α-nickel(II) molybdate (space group C2/m), +1.6% isotropic strain within the (001) plane by r²SCAN+rVV10 -> hole eff. mass (directional harmonic avg.) 1.423 mₑ, largest atomic spin magnetic moment 1.664 Bohr magnetons, strain energy 4.042 meV per atom, mean in-plane stress σ_∥ (positive = tensile) 3.269 GPa; vs experimental value: unstrained NiMoO4 (C2/m): ordered moment 1.45 μB (for Ni, 1.5 K, neutron powder diffraction)
Li3Cl2At (space group Imm2) by r²SCAN+D3(BJ) (remark: doubtful) -> hole eff. mass (directional harmonic avg.) 0.854 mₑ